Computed values

Q: What does r2SCAN+rVV10 give for Na3Sr2NbSe6 (C2/m)?
A: The volume is 25.9 Å³/atom.

Task: estimate the DFT (r2SCAN) result for Gd3Au5O12 (P-1).
Answer: volume 13.4 Å³/atom

As measured, PbPt (P63/mmc) has a volume of 21.49 Å³/atom (diffraction).
Q: What does optB86b-vdW give for hexagonal PbPt?
A: The volume is 22.5 Å³/atom.

Task: estimate the DFT (r2SCAN) result for AuIrTi2 (No. 123).
Answer: volume 15.9 Å³/atom